{"compound": "hexagonal Li3Nb2B6", "space_group": "P-6m2", "method": "r²SCAN", "volume [Å³ per atom]": 11}
{"compound": "Na2CuMnO4", "space_group": "C2/m", "method": "r2SCAN+U", "volume [Å³ per atom]": 10}
{"compound": "B2 RhAl", "space_group": "Pm-3m", "method": "r²SCAN", "volume [Å³ per atom]": 13}
{"compound": "rhombohedral InAlN2", "space_group": "R3m", "method": "PET-MAD-S 1.6 (machine-learned potential)", "volume [Å³ per atom]": 13}
{"compound": "rutile SnO2", "space_group": "P42/mnm", "system": "-3% biaxial strain in the (001) plane", "method": "r2SCAN+D3(BJ)", "volume [Å³ per atom]": 12, "experiment": "unstrained SnO2 (P42/mnm): volume = 11.91 Å³/atom (diffraction)"}
{"compound": "CaGeO3", "space_group": "R-3", "method": "GGA-PBE", "volume [Å³ per atom]": 12, "experiment": "CaGeO3 (Pnma): volume = 10.32 Å³/atom (diffraction)"}
{"compound": "monoclinic Sc2ReC2", "space_group": "C2/m", "method": "r2SCAN+rVV10", "volume [Å³ per atom]": 14}
{"compound": "Li3Sb", "space_group": "Fm-3m", "method": "r2SCAN+rVV10", "volume [Å³ per atom]": 17, "experiment": "volume = 17.64 Å³/atom (diffraction)"}